Within r2SCAN, TaIrB₃ [Cmcm] (remark: metallic, and in good metals electrons carry most of the heat) is found to have a Pugh's ratio B/G of 2.06, a compressional wave velocity of 6.19 km s⁻¹, a transverse acoustic velocity of 3.36 km s⁻¹, an average elastic wave velocity vm of 3.75 km s⁻¹, a Debye temperature of 527 K and a minimum lattice contribution to the thermal conductivity of 1.6 W m-1 K-1.
MoSbF₆ [P3] was studied in r2SCAN (remark: not the ground state; doubtful: it includes the strain energy of another functional's geometry), where its energy per atom referenced to the R-3 atomic arrangement equals 0.101 meV atom⁻¹.
Hg₂SO₄ [P2/c] was studied in AM05, where its unit-cell parameter a equals 6.221 Å, its length of lattice vector b equals 4.662 Å, its lattice parameter c equals 8.590 Å and its β equals 92.61 deg. Measurements on it find a = 6.277, b = 4.429, c = 8.36 Å (single crystal, 295 K, single-crystal X-ray diffraction, on the paper's own axes).
Within SG4, PtZnIn [F-43m] is found to have a volume per atom of 19 Å^3/atom.